Simulation summary

## SnSr2Sb2 [P4/mbm, tetragonal]
r2SCAN+rVV10 results
average volume per atom: 32.3 Å^3/atom

## PaCe3K3S8 [R-3m, rhombohedral]
r2SCAN+rVV10 results
average volume per atom: 29.6 Å^3/atom

## RhSc23Te12S24 [Pmm2, orthorhombic]
HSEsol results
average volume per atom: 24.1 Å^3/atom

## La6Ir2SeS3 [C2/m]
r2SCAN+rVV10 results
average volume per atom: 26.6 Å^3/atom

## TiTcGa [P-3m1]
r²SCAN results
average volume per atom: 14.8 Å^3/atom

## Al7P2As3Sb2 [R3m, rhombohedral]
PBEsol results
average volume per atom: 23.9 Å^3/atom

## N2S3O [Cc, monoclinic]
rev-vdW-DF2 results
average volume per atom: 18.1 Å^3/atom

## LiSr2O2Br [R-3m, rhombohedral]
SevenNet-l3i5 (machine-learned potential) results
average volume per atom: 22.7 Å^3/atom

## V3CAs [Cmcm, orthorhombic]
N12 results
average volume per atom: 11.4 Å^3/atom
measured: volume 12.21 Å³/atom (diffraction)

## AuIr2Hf [P4/mmm, tetragonal]
r²SCAN results
average volume per atom: 16.0 Å^3/atom

## FeV3O6 [R3, rhombohedral]
PBEsol results
remark: doubtful: it relaxed to a cell whose proportions differ from the given one's by over 8%
average volume per atom: 9.5 Å^3/atom

## Ti4NbRu5 [P4/mmm]
r²SCAN results
average volume per atom: 14.7 Å^3/atom